Calculated properties

formula, symmetry, case, functional, remark, result, expt.
Fr2LiCmBr6, No. 225, -, r2SCAN+rVV10, -, abs(ms) on Cm (SOC) 6.56 μ_B; net spin moment μS from a spin-orbit calculation 6.84 μB per formula unit, -
alpha-Mg3Bi2(10-11) surface, -, "outermost layer Mg, subsurface Bi", r2SCAN+rVV10, -, surface formation energy 0.46 J m⁻², -
zircon-type SmVO4, -, -, r2SCAN, -, gravimetric heat capacity at constant volume (298 K) 0.420 kJ/(kg K), -
La9Ru4In5, I4/mmm, -, r2SCAN, -, ρλ figure of merit along the worst transport axis 31.0 ×10⁻¹⁶ Ω m², -
Ba4RhO6, No. 167, -, r2SCAN, -, square root of the c-axis mean-square displacement (MSD) of Ba at 298 K 0.088 Å; rms thermal displacement of Ba atoms normal to the c axis at 298 K 0.091 Å; square root of the c-axis mean-square displacement (MSD) of Rh at 298 K 0.063 Å; rms thermal displacement of Rh atoms normal to the c axis at 298 K 0.068 Å; square root of the c-axis mean-square displacement (MSD) of O at 298 K 0.092 Å; rms thermal displacement of O atoms normal to the c axis at 298 K 0.095 Å, -
PtSbS, No. 29, -, r2SCAN, -, orbital-resolved DOS at EF for Pt 5d (eV⁻¹ per Pt atom) 0.25; orbital-resolved DOS at EF for Sb 5s (eV⁻¹ per Sb atom) 0.066; orbital-resolved DOS at EF for Sb 5p (eV⁻¹ per Sb atom) 0.17; orbital-resolved DOS at EF for S 3p (eV⁻¹ per S atom) 0.13, -
AuGaAl, P4/nmm, -, r2SCAN, "metallic, and in good metals electrons carry most of the heat", Pugh's ratio B/G 3.53; longitudinal acoustic velocity 3.96 km s⁻¹; transverse sound velocity 1.80 km s⁻¹; mean sound speed 2.03 km s⁻¹; θD 229 K; minimum lattice thermal conductivity κ_min 0.60 W m-1 K-1, -
Ag, -, -0.75% biaxial strain in the (110) plane, HSE06, -, calculated band gap 0.00 eV, "unstrained Ag (Fm-3m): band gap 0 eV (a metal, no gap)"
C20H13IO2S, No. 2, -, HSE06, -, calculated min. direct gap 3.67 eV; bandgap calculated with spin–orbit coupling (SOC) 3.64 eV; calculated minimum direct band gap with spin-orbit coupling 3.66 eV, -
Tb3CuSiSe7, No. 173, "Si-on-Cu antisite defect, in the growth that favours it most", r2SCAN with HSE06 band edges, further charges may be stable, "E_f(q = +2, EF = E_VBM) -0.70 eV; E_f(q = +1, EF = E_VBM) 0.29 eV; E_f(q = -1, EF = E_VBM) 4.47 eV; E_f(q = -2, EF = E_VBM) 6.89 eV; E_f(q = -3, EF = E_VBM) 9.54 eV", -
tetrarooseveltite (BiAsO4), -, "(001) facet, outermost layer 2 O, subsurface BiAs", r2SCAN, -, out-of-plane displacement of outer oxygen atoms (positive away from the slab centre) -0.06 Å, -
Cs2VI2Br4, I4/mmm, -, r2SCAN+U+rVV10, -, calculated min. direct gap 0.45 eV; bandgap calculated with spin–orbit coupling (SOC) 0.10 eV, -